formula & symmetry & system & theory & remark & E$_{form}$ [eV per atom] & experimental value \\
\hline
hafnium titanium selenide HfTiSe$_{4}$ & C2/m, No. 12 & - & r²SCAN+rVV10 & - & -1.42 & - \\
TaTiIr10 & Pmma & 2 + 2 superlattice & SevenNet-0 (machine-learned potential) & - & -0.46 & - \\
B$_{3}$NAs$_{2}$ & P3m1, No. 156 & - & PET-OMat-S (machine-learned potential) & - & 0.17 & - \\
TlNb(AsO$_{4}$)$_{2}$ & P$\bar{3}$m1, No. 164 & - & DFT-r2SCAN & - & -1.72 & - \\
intermetallic GdMgTl$_{2}$ & P4/mmm, No. 123 & - & DFT-r2SCAN & - & -0.33 & - \\
mcconnellite (cuprous chromite) & - & - & DFT-PBE & - & -1.42 & formation enthalpy = -670.8 kJ/mol (delafossite 3R, powder, 298 K, third-law analysis of literature emf data with measured heat capacity) \\
Ca2YVO6 & P21/c & - & DFT-r2SCAN & - & -3.19 & - \\
ScAlB$_{2}$O$_{6}$ & C2/c, No. 15 & NSP calculation & r²SCAN+U & - & -3.20 & - \\
copper cobalt selenide Cu$_{2}$CoSe$_{4}$ & C2/m, No. 12 & - & DFT-r2SCAN & - & -0.14 & - \\
intermetallic HoRh & Pm$\bar{3}$m, No. 221 & - & SCAN & - & -1.01 & formation enthalpy = -174 kJ/mol (298 K, high temperature calorimetry) \\
KLiZnO2 & C2/m & - & MACE-MPA-0 (machine-learned potential) & - & -1.64 & - \\
GaAl$_{3}$P$_{3}$As & Pmm2, No. 25 & - & DFT-HSE06 & doubtful: it includes the strain energy of another functional's geometry & -0.65 & - \\
Fr$_{2}$CuAgSO$_{3}$ & Cm, No. 8 & - & SCAN & doubtful: it includes the strain energy of another functional's geometry & -0.84 & - \\
K2Au2SnS4 & P-1 & - & DFT-r2SCAN & - & -0.80 & - \\
NbOF3 & Aem2 & - & r²SCAN+rVV10 & - & -3.28 & - \\
K3Ce2HgS6 & C2/m & - & r²SCAN+rVV10 & - & -1.64 & - \\
Ac$_{2}$H$_{2}$ClFI$_{2}$ & R3m, No. 160 & 1:1 superlattice & r²SCAN+D3(BJ) & - & -2.19 & - \\
zirconium tin platinum selenide ZrSnPt$_{2}$Se$_{8}$ & P1, No. 1 & - & OFR2 & doubtful: it includes the strain energy of another functional's geometry & -0.67 & - \\
Ra6NpO8 & Fm-3m & - & DFT-r2SCAN & - & -2.76 & - \\
rhenium tin germanide Re$_{3}$SnGe$_{2}$ & P6/mmm, No. 191 & - & rSCAN & doubtful: it includes the strain energy of another functional's geometry & 0.39 & - \\
magnesium copper tin arsenide MgCuSn$_{2}$As$_{4}$ & I$\bar{4}$, No. 82 & - & r²SCAN+rVV10 & - & -0.18 & - \\
molybdenum trioxide & R$\bar{3}$, No. 148 & - & DFT-r2SCAN & - & -2.00 & MoO3 (Pnma): formation enthalpy = -745.3 kJ/mol (298 K, Kubaschewski thermochemical tables) \\
Ni3RuSb3 & P63/mmc & - & r²SCAN+rVV10 & - & 0.05 & - \\
intermetallic Sc$_{2}$MnGa$_{3}$ & P6$_{3}$/mmc, No. 194 & - & DFT-r2SCAN & - & -0.57 & - \\
intermetallic RuCo$_{3}$Ni$_{3}$ & R3m, No. 160 & - & DFT-PBEsol & - & 0.10 & - \\
tantalum zirconium vanadium nitride Ta$_{2}$ZrV$_{2}$N$_{5}$ & P3m1, No. 156 & - & DFT-HSE06 & - & -1.21 & - \\
intermetallic HfVAl$_{6}$ & P4/mmm, No. 123 & - & PET-MAD-S 1.6 (machine-learned potential) & - & -0.36 & - \\
Ba2InNbO6 & P4/mmm & - & DFT-r2SCAN & - & -2.84 & - \\
Ti$_{2}$FeIr$_{2}$PdAl$_{2}$ & P$\bar{4}$m2, No. 115 & - & DFT-PBEsol & - & -0.83 & - \\
intermetallic Mn$_{2}$W & C2/m, No. 12 & - & DFT-HSE06 & doubtful & 0.41 & - \\
intermetallic Zr$_{2}$CrZn$_{3}$ & R$\bar{3}$m, No. 166 & - & WC & doubtful: it includes the strain energy of another functional's geometry & -0.19 & - \\
Pt4P3N5 & R3 & - & optB86b-vdW & doubtful: it includes the strain energy of another functional's geometry & -0.10 & - \\